Simulation summary

We ran rev-vdW-DF2 on Y₂Au (Pnma) and found that its volume per atom is 26 Å^3/atom. Experiment gives it a volume of 26.05 Å³/atom (293 K, diffraction). We ran DFT-r2SCAN on Zr4C3N (R-3m) and found that its volume per atom is 13 Å^3/atom. When AuCuFe₂O₄ (P6̄m2) is calculated with DFT-r2SCAN, the volume per atom is 12 Å^3/atom. We ran DFT-r2SCAN on LaMgAgAl (F-43m) and found that its volume per atom is 23 Å^3/atom. We ran DFT-r2SCAN on MgNi₃B₂ (P6₄22) and found that its volume per atom is 10 Å^3/atom. When rubidium hexafluorobromate (R3̄m) (+3% biaxial strain parallel to (101̄0)) is calculated with DFT-HSE06, the volume per atom is 18 Å^3/atom. When YAlGe (P6̄m2) is calculated with DFT-r2SCAN, the volume per atom is 21 Å^3/atom. As measured, YAlGe (Cmcm) has a volume of 20.31 Å³/atom (diffraction). We ran DFT-r2SCAN on In₅Ga₄Bi₂ (C2/m) and found that its volume per atom is 26 Å^3/atom. We ran SevenNet-0 (machine-learned potential) on YCo₂Zn (Pmma) and found that its volume per atom is 16 Å^3/atom. We ran DFT-PBEsol on AuCu₂PSe₄ (I4̄2m) and found that its volume per atom is 21 Å^3/atom. We ran r2SCAN+rVV10 on GeSi₂Se₆ (P3̄1m) and found that its volume per atom is 22 Å^3/atom. We ran PET-OMat-S (machine-learned potential) on Ga₃P₂As (I4̄m2) (-3% biaxial strain parallel to (001)) and found that its volume per atom is 21 Å^3/atom.